The first ionisation energy of radon is 10.75 eV. Manganese has a first ionisation energy of 7.43 eV. The first ionisation energy of sulfur is 10.36 eV. The first ionisation energy of polonium is 8.42 eV. The measured first ionisation energy of thulium is 6.18 eV. The first ionisation energy of the ytterbium atom is 6.25 eV.